DFT results

Ni3Pa(BO3)4 (C2)
functional: r2SCAN+U
Ni spin moment magnitude (with SOC): 1.62 μ_B
total spin magnetization with SOC: 4.99 μB per formula unit

Zr2Rh5ZnB2 (P4/mbm)
functional: r2SCAN
magnetization M: 0.00 μB per atom

TaNb5Pt2 (P-4m2)
functional: r2SCAN
imaginary part of the interband dielectric function at 0.5 eV: 112
imaginary part of the interband dielectric function at 0.75 eV: 87
imaginary part of the interband dielectric function at 1 eV: 60
imaginary part of the interband dielectric function at 1.25 eV: 49
imaginary part of the interband dielectric function at 1.5 eV: 47
imaginary part of the interband dielectric function at 2 eV: 34

ZrNb2B4 (Immm)
functional: r2SCAN
volume: 10.9 Å^3/atom

MoPt3Si4 (Pnma)
functional: r2SCAN
volume: 14.8 Å^3/atom
expt.: volume = 14.63 Å³/atom (293 K, diffraction)

V2Fe4GeSi (P4/mmm)
functional: r2SCAN
electron occupation of the 3d subshell per vanadium atom: 4.0
normalized first moment of the occupied V 3d projected density of states about EF: -2.73 eV
electron occupation of the 3d subshell per iron atom: 7.0
normalized first moment of the occupied Fe 3d projected density of states about EF: -2.41 eV
electron occupation of the 4s subshell per germanium atom: 1.4
normalized first moment of the occupied Ge 4s projected density of states about EF: -10.62 eV

Ga5AlP2As4 (Cm)
functional: HSE06
calculated energy gap: 1.92 eV

La2H2I3Cl (P3m1)
functional: r2SCAN+rVV10
⟨q_Bader⟩(La): 1.87 e
⟨q_Bader⟩(H): -0.61 e
⟨q_Bader⟩(I): -0.59 e
⟨q_Bader⟩(Cl): -0.73 e

NaAuNpTe3 (Cmcm)
functional: r2SCAN+rVV10 shifted to the HSE06 gap
calculated absorption onset energy minus bandgap: 0.58 eV
threshold energy for direct absorption of 10 per micrometer: 1.49 eV
α_direct at λ = 589 nm: 18 per μm
ideal solar conversion efficiency of a 0.5 micron thick PV cell without phonon-assisted absorption: 16.3 %

chalcopyrite AgAlSe2, under uniaxial strain of +2% in the [001] direction
functional: PET-OMat-S (machine-learned potential)
volume: 25.4 Å^3/atom
expt.: unstrained AgAlSe2 (I-42d): volume = 23.83 Å³/atom (diffraction)

Sr3V2O8 (R-3m), +3% biaxial strain in the (10-10) plane
functional: LC-ωPBE
calculated energy gap: 10.70 eV
expt.: unstrained Sr3V2O8 (R-3m): band gap = 3.45 eV (powder, 295 K, UV-visible diffuse reflectance)

BaSrSb2O4Cl2 (Amm2)
functional: GAM
formation energy per atom: -1.98 eV per atom

glassy B2O3/ZrO2-doped SiO2 (14.3 mol% B2O3 and 5.7 mol% ZrO2)
functional: r2SCAN+rVV10
remark: a learned potential made the glass
harmonic cV at 100 K: 0.270 J g⁻¹ K⁻¹
harmonic cV at 150 K: 0.413 J g⁻¹ K⁻¹
harmonic cV at 200 K: 0.536 J g⁻¹ K⁻¹
harmonic cV at 250 K: 0.640 J g⁻¹ K⁻¹
harmonic cV at room temperature: 0.729 J g⁻¹ K⁻¹
harmonic cV at 400 K: 0.869 J g⁻¹ K⁻¹

ZrCr2 (Cmcm), (001) surface plane, terminated by a half-occupied layer of Cr over Zr
functional: r2SCAN
E_surf: 2.17 J/m2

Sc9Al4N6 (Cmcm)
functional: r2SCAN
magnetization M: 0.00 μB per atom

hexagonal La2O2S (P-3m1)
functional: r2SCAN
rate of change of the band gap with pressure: 22.4 meV/GPa
calculated bandgap volume deformation potential αV: -2.35 eV
calculated derivative of the smallest direct gap with respect to ln V: -3.31 eV
bulk modulus: 105 GPa

Rb2NaCeF6 (I4/m)
functional: HSE06
calculated energy gap: 4.06 eV

Y2ScGaN4 (Pmmm)
functional: PBEsol
S-wave velocity of the polycrystalline material: 4.366 km s⁻¹
θD from the mean sound velocity: 619.8 K

AlRhO3 (R3c)
functional: DD-RSH-CAM with spin-orbit coupling
calculated excess of the smallest direct bandgap over the fundamental bandgap at the DD-RSH-CAM level: 0.12 eV

CaCuScS3 (Pnma)
functional: r2SCAN
volume: 19.0 Å^3/atom

Mg3WO6 (R-3)
functional: r2SCAN
unit cell dimension a: 8.620 Å
unit-cell parameter c: 10.15 Å

spinel MnIn2O4
functional: r2SCAN+U and HSE06
highest LO frequency of the IR-active modes: 585 cm⁻¹

BaMgIn3 (I-4m2)
functional: SCAN
average DOS within approximately ±0.2 eV of the Fermi level: 0.315 states/eV per atom

DyAlO3 perovskite, (100) surface plane, terminated by 2 O over Dy, from the bulk band edges
functional: HSE06
remark: 4f levels left out
surface electron affinity: 0.37 eV